Computed values

Calculations on a (11-20)-oriented As2BaLaNi2 surface (P-3m1) (t_film = 6.2 Å) with DFT-HSE06 (remark: doubtful: it includes the strain energy of another functional's geometry) yield a surface energy of 1.08 J/m2.
As measured, H2La (Fm-3m) has a volume of 15.17 Å³/atom (diffraction). With HSEsol, we obtain for fluorite-type H2La (Fm-3m) a volume of 14.7 Å³/atom.
Calculations on Te-site F in wurtzite CdTe (P6_3mc) with r2SCAN+rVV10 with HSE06 band edges yield a transition level above valence band (+1/-1) of 1.15 eV and a transition level below conduction band (+1/-1) of 0.46 eV.
Calculations on Fr3Co2F7 (I4/mmm) with r2SCAN+U yield a hole mass (in the ab plane) of 10 m_e.
With DFT-r2SCAN, we obtain for V6FeRh (Cmmm) a permittivity at 633 nm (ε1) of -9.3 and a permittivity at 633 nm (ε2) of 32.
Calculations on a 2D slab of BiHO6Se2 (Cc) (1 layer thick) with r2SCAN+D3(BJ) yield a cleavage energy of 0.32 J/m2.
With DFT-r2SCAN, we obtain for Ge6Rh4Sr (I-42m) a bulk modulus of 133 GPa.
With DD-RSH-CAM, we obtain for a Te monovacancy in Be3Te4Zn (P-43m) (remark: further charges may be stable) a transition level above valence band (+2/0) of 1.17 eV, a transition level below conduction band (+2/0) of 1.84 eV, a transition level above valence band (0/-1) of 2.03 eV, a transition level below conduction band (0/-1) of 0.98 eV, a transition level above valence band (-1/-2) of 2.56 eV and a transition level below conduction band (-1/-2) of 0.45 eV.
Calculations on Ga2Pt4Sr3 (C2/m) with DFT-r2SCAN yield a states at the Fermi level of 0.34 per eV per atom.
Calculations on the IrGe4 (0001)/Ge2Sb2Te5 (0001) interface with r2SCAN+rVV10 (remark: this method failed a lab check: work of separation) yield a work of separation of 0.938 J/m².
Calculations on La4O8Si (Pnma) with DFT-HSE06 yield a calculated least direct gap of 5.70 eV and a calculated band gap with spin-orbit coupling of 5.70 eV.
With DD-RSH-CAM, we obtain for Li on Sr's site in Sr2SnO4 (Cmce) a transition level above valence band (+1/0) of 1.81 eV, a transition level below conduction band (+1/0) of 4.33 eV, a transition level above valence band (0/-1) of 2.16 eV and a transition level below conduction band (0/-1) of 3.98 eV.
Calculations on Fm-3m CaF2(111) on P-3m1 BaMg2As2(0001) with r2SCAN+rVV10 with HSE06 band edges yield a valence offset (film less substrate) of -5.86 eV and a conduction offset (film less substrate) of 2.06 eV.
Calculations on CuNi3O6 (R3) with DFT-r2SCAN yield a volume of 9.0 Å³/atom.
Experiment gives S2Zr (phase not stated) a band gap of 1.7 eV (bulk). Calculations on S2Zr (Pbca) with SCAN+rVV10 yield a calculated band gap of 1.32 eV.
With r2SCAN+rVV10, we obtain for the Na (100)/Zr2Ni (101) interface a work of separation of 1.08 J/m², a shortest distance across of 2.72 Å and a contact potential of -0.918 eV.